First-principles data

According to TASK, C substituting for O (site 8 of 8) in BiTaO4 (space group P-1) (1 in 16) has a theoretical largest energy gap near the Fermi level of 1.469 eV and a theoretical HOMO-LUMO gap of 1.469 eV. In experiments on undoped BiTaO4 (P-1), the band gap is 2.77 eV (powder, UV-visible diffuse reflectance).